Ag₄InSc₅(001) surface [P4/mmm, no. 123], top layer Sc, then Ag, Sc, Ag, Sc and In and, on the other side, top layer Ag, then Sc, Ag, Sc and In by r2SCAN => avg. surface energy γ_s 1.41 J m-2, average tensile surface stress (τ_11 + τ_22)/2 0.8 N/m
Y2Pd5Pt5 [Pmmm] by r2SCAN => calculated E_g 0.0 eV
CuNi₂Sn₃Zr₃ [P3m1, no. 156] by r2SCAN => modulus of rigidity 74 GPa, E 186 GPa
BrO₂SrTl [P2₁/m, no. 11] by r²SCAN+rVV10 => hole effective mass along the b axis 1.9 m0, effective mass of holes along c* 5.6 m0, effective hole mass parallel to a 34 m0
La2IrIn8 [P4/mmm] by PBEsol with spin–orbit coupling => Eliashberg coupling constant λ 0.37, share of the total EPC constant due to the three lowest-frequency phonon branches 16 %, critical temperature for superconductivity 0.00 K, anisotropic T_c 0.00 K, phonon-enhanced Sommerfeld coefficient 15 mJ/(K² mol of formula units), electronic density of states N(E_F) for both spin directions 0.42 per eV per atom
MoSe₁₀Ta₄ [Cm, no. 8] by rVV10 => density of electronic states g(E) within roughly 0.4 eV on either side of the Fermi level 0.509 states/eV per atom
cinnabar (HgS) [P3221], +3% shear strain between [1-100] and [11-20] by rev-vdW-DF2 => electron effective mass m* 0.76 m0; vs measured: unstrained HgS (β, F-43m): electron mass 0.028 m_e
wurtzite gallium nitride, substitutional calcium on the gallium site paired with a fluorine interstitial defect (Ca_Ga–Fᵢ) by HSE06 (remark: Ca_Ga–F_i can rearrange into a lower defect; shallow levels aren't counted) => lowest stable net charge -2 e
HgTi5S8 [C2/m] by G0W0@r²SCAN => Fermi-level band narrowing in r2SCAN-based single-shot GW -2 %, r2SCAN+G0W0 occupied QP bandwidth 7.02 eV, G0W0 quasiparticle weight at the Fermi level (r2SCAN starting point) 0.61
carbon dioxide [R3̄m, no. 166] by SevenNet-0+D3(BJ) (machine-learned potential) => C44 3.67 GPa, ν (Hill average) 0.304; vs measured: CO2 (Pa-3): Poisson's ratio 0.26 (80 K)
niobium(110) surface [Im3̄m, no. 229], slab: large by RPBE => adsorption energy of atomic hydrogen at the GGA-RPBE level -0.78 eV
AlInN₃Sc [P3m1, no. 156], P = 8 GPa by r2SCAN => lowest ω_opt(Γ) (< 0 if imaginary) 146.3 cm⁻¹, κ_l,avg (300 K) 13.86 W/m-K, basal-plane (⊥ c) lattice thermal conductivity at T = 300 K 14.66 W/m-K, lattice thermal conductivity parallel to c (300 K) 12.27 W/m-K, κ_l,avg (300 K, no isotope scattering) 13.88 W/m-K